{"formula": "N₆Zn", "sg": "C2", "xc": "r²SCAN", "per-atom electron population of the occupied Zn(3d) states": 9.9, "barycentre of the filled part of the Zn 3d band referenced to the valence band edge Ev [eV]": -5.15, "per-atom electron population of the occupied N(2p) states": 3.3, "barycentre of the filled part of the N 2p band referenced to the valence band edge Ev [eV]": -4.61}
{"formula": "(20-1) Br₃C₆Ce₅ surface", "sg": "C2/m", "case": "terminated by Ce over C", "xc": "r²SCAN", "work function φ [eV]": 2.45}
{"formula": "B₄Ir₄Nd", "sg": "P4₂/n", "xc": "r²SCAN", "remark": "metallic, and in good metals electrons carry most of the heat", "K/μ": 2.84, "longitudinal sound velocity [km s⁻¹]": 5.16, "transverse elastic wave velocity vt [km s⁻¹]": 2.53, "Debye velocity [km s⁻¹]": 2.84, "θ_Debye [K]": 360, "κL,min [W/(m·K)]": 1.0}
{"formula": "rock-salt AgBr", "sg": "Fm-3m", "xc": "PBE+D3", "bulk modulus B [GPa]": 47, "measured": "bulk modulus = 37.77 GPa (isothermal)"}
{"formula": "PtSiTi", "sg": "F-43m", "xc": "LDA", "V/N [A^3/atom]": 16.3}
{"formula": "ordered In₀.₅Al₀.₅S", "sg": "C2/c", "xc": "r2SCAN+rVV10", "shortest Al–S bond length [Å]": 2.25, "shortest In–S bond length [Å]": 2.94}
{"formula": "Sr2CuAu4Al3", "sg": "P-4m2", "xc": "r²SCAN", "strontium electric field gradient (Vzz) [×10²¹ V/m²]": -1.21, "strontium electric field gradient (EFG) asymmetry parameter": 0.54, "magnitude of e²qQ/h at the Sr site [MHz]": 8.93, "max. NQR freq. (Sr) [MHz]": 1.45, "copper electric field gradient (Vzz) [×10²¹ V/m²]": 2.55, "copper electric field gradient (EFG) asymmetry parameter": 0.00}
{"formula": "AlCuScZn", "sg": "F-43m", "xc": "LDA", "N(E) within ~0.2 eV of EF [states/eV per atom]": 0.278, "avg. Fermi velocity vF [10⁵ m/s]": 8.175}
{"formula": "HfLa₂MgO₆", "sg": "R3", "xc": "GGA-PBEsol", "bulk modulus B [GPa]": 113}
{"formula": "Al₃N₃V₄Zr₂", "sg": "C2/c", "xc": "r²SCAN", "fractional change in magnetic moment per fractional change in volume": 9.38, "hydrostatic bulk modulus [GPa]": 159}
{"formula": "BLa₂Li₂Rh₄", "sg": "I4/mmm", "xc": "r²SCAN", "magnitude of e²qQ/h at the La site [MHz]": 5.68, "max. NQR freq. (La) [MHz]": 1.22, "rhodium electric field gradient (Vzz) [×10²¹ V/m²]": -9.33, "rhodium electric field gradient (EFG) asymmetry parameter": 0.86, "boron electric field gradient (Vzz) [×10²¹ V/m²]": 1.84, "boron electric field gradient (EFG) asymmetry parameter": 0.00}
{"formula": "Au₂Be", "sg": "I4/mmm", "xc": "r²SCAN", "beryllium electric field gradient (Vzz) [×10²¹ V/m²]": -0.01}
{"formula": "CaSi₈Y₃", "sg": "P-4m2", "xc": "r²SCAN", "ε2 at 3 eV excluding the intraband (Drude) term": 11, "ε2 at 5 eV excluding the intraband (Drude) term": 8.1}
{"formula": "ordered In₀.₂₅Ga₀.₅Al₀.₂₅P", "sg": "P3m1", "xc": "HSE06", "remark": "without LO-TO splitting", "ω_max(Γ) [cm⁻¹]": 452}
{"formula": "NbNiSe₃", "sg": "P2₁/m", "xc": "r2SCAN+rVV10", "G [GPa]": 22.5, "Young's modulus [GPa]": 56.1, "Poisson's ratio": 0.25, "crystal density [g cm⁻³]": 6.02, "hydrostatic bulk modulus [GPa]": 30.4, "universal anisotropy index A^U": 2.7}
{"formula": "La6PdIn3", "sg": "P21/m", "xc": "r²SCAN", "DOS at EF [per eV per atom]": 0.82}
{"formula": "AgF₆Sn", "sg": "P-1", "xc": "r²SCAN", "G [GPa]": 14, "Young's modulus [GPa]": 35}
{"formula": "a-Co–Zr–W (75 at.% Co, 17 at.% Zr and 8 at.% W)", "xc": "r²SCAN", "remark": "a learned potential made the glass", "mass per unit volume [g cm⁻³]": 9.394, "CN_avg": 12.51, "average bond distance [Å]": 2.653, "E_form [eV atom⁻¹]": 0.037}
{"formula": "Cl₇OSc₃", "sg": "P3m1", "xc": "HSE06", "calculated band gap [eV]": 4.96}
{"formula": "Li4AmAs2", "sg": "R-3m", "xc": "r²SCAN", "ε2 at 3 eV excluding the intraband (Drude) term": 8.8, "ε2 at 5 eV excluding the intraband (Drude) term": 8.2}
{"formula": "Ba₂Na₂O₂S₄U", "sg": "P-1", "case": "at 300 K", "xc": "r²SCAN", "cubic anharmonic force as a percentage of the harmonic force at classical thermal displacements": 18, "Γ_4ph as a percentage of Γ_total for heat-carrying phonons": 28, "coherences' conductivity κC as a percentage of total lattice thermal conductivity": 21}
{"formula": "rhombohedral BaBiO₃", "xc": "LDA", "ΔHf [eV atom⁻¹]": -2.20}
{"formula": "(102) MgCl₂·H₂O surface", "sg": "Pnma", "case": "terminated by half a layer of Cl over Cl, from the bulk band edges", "xc": "r2SCAN+rVV10", "CBM depth below vacuum [eV]": 2.03}
{"formula": "Al₂Se₃", "sg": "I4₁md", "xc": "r²SCAN", "V/N [A^3/atom]": 27.8, "measured": "Al2Se3 (Cc): volume = 24.63 Å³/atom (diffraction)"}